Calculated properties

- AuCuRb₂Cl₂Br₄ (space group I4/mmm, no. 139), (100) face, 11.1 Å thin film: DFT-r2SCAN surface ionization energy 5.97 eV
- K4BeP2 (space group R-3m), (11-20) surface, 8.3 Å film: DFT-HSE06 surface ionization energy 2.99 eV
- KLi₂O₃H₃ (space group P2₁/m, no. 11), (101̄) face, H termination above KH, from the bulk band edges: DFT-HSE06 surface ionization energy 5.42 eV
- dibarium trisilicate (Ba₂Si₃O₈) (space group P2₁/c, no. 14), (001) face, O termination above Ba, 2 O, BaSi, O, 2 O, Si, 2 O, Si, Si, 2 O, Si, 2 O, O, BaSi and O, from the bulk band edges: DFT-HSE06 surface ionization energy 6.43 eV
- InMg₂SbO₆ (space group R3, no. 146), (112̄0) face, O termination above O, O and Mg₂InSb, from the bulk band edges: DFT-HSE06 surface ionization energy 8.80 eV
- BaZrN2 (space group P4/nmm), (001) surface, ending in Ba over N, from the bulk band edges: DFT-HSE06 surface ionization energy 2.55 eV
- trizinc diborate (Zn₃(BO₃)₂) (space group P1̄, no. 2), (110) face, ZnO termination above Zn₂O₃, from the bulk band edges: DFT-r2SCAN surface ionization energy 7.10 eV
- O-form phosphoric anhydride, (110) face, O termination above O and P, from the bulk band edges: DFT-r2SCAN surface ionization energy 10.94 eV
- copper tantalum telluride (Cu₃TaTe₄) (space group P4̄3m, no. 215), (110) face, half a plane of Cu₂Te₂ termination above CuTaTe₂, from the bulk band edges: DFT-HSE06 surface ionization energy 4.85 eV
- PbFCl-type lanthanum sulfofluoride, (001) face, S termination above La, from the bulk band edges: DFT-r2SCAN surface ionization energy 6.57 eV
- Mg₅Se₄S (space group Immm, no. 71), (001) face, half a plane of MgSe termination above MgSe, from the bulk band edges: DFT-r2SCAN surface ionization energy 5.37 eV
- Sb2Se3 (space group C2/m), (20-1) surface, ending in SbSe over Se and Sb, from the bulk band edges: DFT-HSE06 surface ionization energy 4.86 eV [experimental value: Sb2Se3 (orthorhombic, Pbnm setting, Pnma): surface ionisation energy = 5.13 eV ((100) face, XPS valence band edge and secondary electron cut-off)]
- YAG (yttrium aluminium garnet) (space group Ia3̄d, no. 230), (100) face, half a plane of YAl termination above 2 O, from the bulk band edges: DFT-HSE06 surface ionization energy 7.63 eV
- Cu₄Y₄K₂Se₉ (space group C2/m, no. 12), (100) face, half a plane of Se termination above K, from the bulk band edges: DFT-r2SCAN surface ionization energy 4.21 eV
- fluor-topaz (Al₂SiO₄F₂), (010) face: DFT-r2SCAN surface ionization energy 9.74 eV
- MoCaO₃ (space group P2₁/c, no. 14), (100) face, CaO termination above O, from the bulk band edges: DFT-HSE06 surface ionization energy 2.72 eV